Crystal, Symmetry, System, Method, Remark, Result, lab value
C12H15NO5, P2_1, -, r2SCAN+rVV10, -, elastic constant (C11) 36.0 GPa; elastic constant (C12) 2.9 GPa; elastic constant (C13) 8.1 GPa; elastic constant (C22) 22.5 GPa; elastic constant (C23) 7.3 GPa; elastic constant (C33) 45.9 GPa, -
Ag3Hf3S8, R-3m, -, r2SCAN, -, volume 22.0 Å³ per atom, -
Ca3AsBr3, Pm-3m, "(100) surface, ending in Ca2AsBr over CaBr2, from the bulk band edges", HSE06, -, surface ionization energy 4.58 eV, -
Zn2ZrSc2, P4/mbm, -, r2SCAN, -, width of hyperbolic range 0.00 eV; mean interband ε2 from 800 to 2500 nm 44, -
BaZr2F10, C2/c, Gd on Ba's site, r2SCAN with HSE06 band edges, further charges may be stable, unpaired electrons outside 4f shells (charge +1) 0.00; unpaired electrons outside 4f shells (charge 0) 1, -
SrBa3P2N6, P-3m1, -, HSE06, -, calculated band gap 1.66 eV, -
FeB-type hafnium monosilicide, -, -, PET-MAD-S 1.6 (machine-learned potential), -, volume 16.9 Å³ per atom, volume = 16.97 Å³/atom (diffraction)
H2TeNF5, P2_1, pressure: 1.5 GPa, G0W0+BSE, -, binding energy of the lowest direct exciton 2.470 eV; energy of the lowest bright exciton 4.530 eV; refractive index at 589 nm with excitons 1.513, -
TaIr/β-Ga2O3 (010) Schottky junction, -, -, r2SCAN, -, interface energy 1.33 J/m², -
GaTl2Cs3O6, C2/m, -0.75% (010) biaxial strain, HSE06, -, mean electron effective mass 0.30 electron masses, -
SnFe2Sr3O9, P-3m1, -, r2SCAN+U, -, mean Bader charge (Sr) 1.64 e; mean Bader charge (Fe) 1.98 e; mean Bader charge (Sn) 2.58 e; mean Bader charge (O) -1.27 e, -
ThNI, P4/nmm, "Nd on Th's site, in the growth that favours it most", r2SCAN+rVV10 with HSE06 band edges, -, formation energy with Fermi level in mid gap -0.06 eV, -
GaAlK2S4, C2, at the lattice parameters of Rb2AlGaS4, TASK, doubtful, hole mass (harmonic mean over directions) 2.282 m_e, -
4H-silicon carbide, P6_3mc, V_{Si}-H_{i} associate, HSE06, v_Si–H_i(+1) can rearrange into a lower defect; v_Si–H_i can rearrange into a lower defect; at or just beyond a band edge in HSE06, transition level above valence band (+1/0) -0.03 eV; transition level below conduction band (+1/0) 3.17 eV, -
HfZr5Zn6, Cmmm, -, r2SCAN, -, states at the Fermi level 0.16 per eV per atom, -
Cr2BaNaF9, P2_1/c, -, r2SCAN+U shifted to the HSE06 gap, -, onset of direct absorption at 1 per μm 5.67 eV; calculated onset above band gap 0.10 eV; onset of direct absorption at 10 per μm 8.33 eV; direct absorption at 589 nm 0.00 per μm; efficiency of an ideal solar cell 0.5 μm thick by direct absorption 0.0 %, -
Cu4Ba2GeSb3, P-4m2, -, r2SCAN, -, volume 22.7 Å³ per atom, -
ordered Sn0.5Si0.5O2, Cmmm, -1.5% (001) biaxial strain, HSE06, -, calculated smallest direct gap 4.388 eV, -
MnMoC, Pna2_1, -, r2SCAN, -, shear modulus 107 GPa; Young's modulus 270 GPa, -
AlCuAgCo, Pmmm, at the lattice parameters of PtAgCuAl, r2SCAN, -, density of states within about 0.2 eV of the Fermi level 0.317 states/eV per atom; mean Fermi velocity 6.512 10⁵ m/s; spin polarisation near the Fermi level -5.09 %; largest spin moment on one atom 1.810 μB, -
Y3ZnGa3Sn2, P-62m, -, r2SCAN, -, states at Fermi level with spin-orbit coupling 0.37 per eV per atom, -
Sn3Fe2Ti3, P-62m, -, r2SCAN, -, Neel temperature 490 K; mean field temperature 636 K, -
Li4SeO5, C2/c, "V_{O} center, Wyckoff site 8f, x = 0.18, y = 0.33, z = 0.66, optimal growth conditions for forming this defect", r2SCAN with HSE06 band edges, further charges may be stable, formation energy with Fermi level at valence band top (charge +2) -2.75 eV; formation energy with Fermi level at valence band top (charge +1) -0.56 eV; formation energy with Fermi level at valence band top (charge 0) 1.82 eV, -
Bi2SnIn, Fm-3m, -, r2SCAN+rVV10, -, interband ε2 (3 eV) 11; interband ε2 (5 eV) 2.5, -
Pt2KSe3, R-3m, 300 K, r2SCAN+rVV10, -, frequency below which heat is carried in 100 nm grains (50%) 39 cm-1; frequency below which heat is carried in 100 nm grains (90%) 126 cm-1, -
CuAlTeO6, P42nm, -, r2SCAN, -, shear modulus 121 GPa; Young's modulus 305 GPa; Poisson ratio 0.26; density 5.83 g/cm³; hydrostatic bulk modulus 208 GPa; universal anisotropy index 1.0, -
GaCu2YSr2O7, Ima2, "(411) surface plane, outermost layer O, subsurface O (out of Cu2O5) and Sr, from the bulk band edges", HSE06, -, surface electron affinity 2.38 eV, -
interface of β-(AlxGa1−x)2O3 (x = 0.25) with β-Al1.25In0.5Ga0.25O3 (substrate: β-Al1.25In0.5Ga0.25O3(−201)), -, -, a dielectric-dependent hybrid + SOC, -, electron barrier from the first layer into the second 0.347 eV; calculated first layer's gap 5.28 eV; calculated second layer's gap 5.59 eV, -
VTl2KCl5, Immm, -, r2SCAN+U+rVV10, -, energy above hull 46 meV/atom; density 4.36 g/cm³; formation energy with spin-orbit coupling -1.482 eV/atom, -
"Fm-3m LiF(100) on Fm-3m SnF3(100), fit 2", -, -, r2SCAN+rVV10, -, work of separation 0.359 J/m²; shortest distance across 1.93 Å; interface dipole -0.687 eV, -
hafnium disulfide, Fd-3m, -, r2SCAN, -, shear modulus (Hill average) 33.80 GPa; Young's modulus (Hill average) 82.58 GPa; elastic constant C11 81.44 GPa; elastic constant C12 33.43 GPa; elastic constant C44 42.52 GPa; highest zone-centre vibration of the computed cell 338.1 cm⁻¹, -
Zn6VO16P3, P1, -, r2SCAN, -, bulk over shear modulus 1.45; longitudinal sound speed 4.13 km/s; transverse sound speed 2.48 km/s; mean sound speed 2.74 km/s; Debye temperature 347 K; minimum lattice thermal conductivity 0.92 W/(m K), -